Q: What does DFT-PBEsol give for rutile nickel difluoride?
A: The highest spin magnetic moment among all atomic sites is 1.614 Bohr magnetons.
As measured, it has an ordered moment of 2 μB (tetragonal, for Ni, 23 K).

Task: estimate the DFT-r2SCAN result for the Mn-Sn compound Mn₃Sn (Pm-3n) (constrained to the V₃Sn lattice).
Answer: highest spin magnetic moment among all atomic sites 3.612 Bohr magnetons, Voigt-Reuss-Hill Poisson ratio ν_VRH 0.274, longitudinal wave speed c_L in a polycrystal 5.401 km/s, speed of sound (shear waves, polycrystal) 3.013 km/s and Debye temperature from elastic constants 404.7 K
In the lab, unstrained Mn3Sn (phase not stated) shows an ordered moment of 3 μB (for Mn, approximate, non-collinear 120 degree order).

Task: estimate the r2SCAN+rVV10 result for NiOF3 (C2/m).
Answer: highest spin magnetic moment among all atomic sites 2.047 Bohr magnetons

Task: estimate the PBEsol+SOC result for gadolinium rubidium sodium sulfide (Gd₃RbNa₂S₆) (C2/m).
Answer: highest spin magnetic moment among all atomic sites 6.734 Bohr magnetons and maximum absolute site-resolved orbital moment m_orb 0.029 Bohr magnetons

Q: What does HISS give for UGeSe (I4/mmm) (+1.5% uniaxial strain along [001])?
A: The highest spin magnetic moment among all atomic sites is 2.313 Bohr magnetons.
Measurements on unstrained UGeSe (UGeTe type, I4/mmm) find an ordered moment of 0.3 μB (for U).

Q: What does mBEEF give for an ultrathin sheet of CoO₈Cl₂ (R-3) (2L)?
A: The highest spin magnetic moment among all atomic sites is 2.700 Bohr magnetons.

Q: What does HSE06+D3(BJ) give for ordered VPtS₃Te₀.₅Se₀.₅ (P1)?
A: The highest spin magnetic moment among all atomic sites is 1.197 Bohr magnetons.

Task: estimate the HSE06+D3(BJ) result for mercury manganese technetium fluoride (Hg₂MnTcF₁₂) (C2/m).
Answer: highest spin magnetic moment among all atomic sites 2.907 Bohr magnetons

Q: What does DFT-r2SCAN give for Ir substituting for Zn (site 2 of 3) in Zn3Mo2O9 (P21/m) (1 in 6) (remark: doubtful: two programs disagree under PBEsol)?
A: The highest spin magnetic moment among all atomic sites is 0.752 Bohr magnetons.

Task: estimate the DFT-PBEsol result for Li3CeSb2 (P-3m1).
Answer: highest spin magnetic moment among all atomic sites 0.876 Bohr magnetons

Task: estimate the r2SCAN+D3(BJ)-ATM result for hafnium tungsten iridium oxide (Hf₂WIrO₈) (Cmmm).
Answer: highest spin magnetic moment among all atomic sites 0.543 Bohr magnetons

Task: estimate the B3PW91 result for BiFeO3 (P4mm) (-1.2% uniaxial strain along [110]).
Answer: highest spin magnetic moment among all atomic sites 4.024 Bohr magnetons
Experiment gives unstrained BiFeO3 (R3c) an ordered moment of 3.75 μB (for Fe).

Task: estimate the DFT-HSE06 result for CoZrF6 (R-3) (at 3 GPa).
Answer: highest spin magnetic moment among all atomic sites 2.741 Bohr magnetons

Q: What does DFT-HSE06 give for potassium vanadium iodide (KVI₃) (P6₃/mmc) (remark: not the ground state)?
A: The highest spin magnetic moment among all atomic sites is 2.811 Bohr magnetons.

Task: estimate the SCAN0 result for strontium copper chromium sulfide (SrCuCrS₃) (Cmcm) (↑↑↓).
Answer: highest spin magnetic moment among all atomic sites 3.044 Bohr magnetons

Task: estimate the PBE0 result for Re_W in barium tungsten oxide (Ba₃W₂O₉) (R-3c) (site fraction 1/4) (remark: doubtful: differences from other cells or methods may come from unequal k-meshes, smearings or other settings).
Answer: highest spin magnetic moment among all atomic sites 0.441 Bohr magnetons

Task: estimate the RS-DDH result for CsOsF6 (R-3m).
Answer: highest spin magnetic moment among all atomic sites 2.418 Bohr magnetons

Task: estimate the DFT-r2SCAN result for Mo_Mg (4-fold site) in hexagonal magnesium boronitride (site fraction 1/24) (remark: doubtful: differences from other cells or methods may come from unequal k-meshes, smearings or other settings).
Answer: highest spin magnetic moment among all atomic sites 0.931 Bohr magnetons

Task: estimate the DFT-PBEsol result for nickel(II) carbonate (R-3c) (+1% [1-100] uniaxial strain) (remark: not the ground state).
Answer: highest spin magnetic moment among all atomic sites 1.592 Bohr magnetons, energy relative to the unstrained structure 0.583 meV atom⁻¹ and uniaxial stress (tension positive) 2.357 GPa
In experiments on NiCO3 (R-3c), the ordered moment is 1.9 μB (for Ni, at 4.5 K, by neutron diffraction, on a powder).

Q: What does DFT-HSE06 give for VZrCaSrO₆ (F-43m)?
A: The highest spin magnetic moment among all atomic sites is 1.004 Bohr magnetons.

Q: What does WC give for cesium manganese hydride (Cs₃MnH₅) (I4/mcm)?
A: The highest spin magnetic moment among all atomic sites is 4.037 Bohr magnetons.

Q: What does PBE+U give for CaVB3O7 (Cmme)?
A: The highest spin magnetic moment among all atomic sites is 1.910 Bohr magnetons.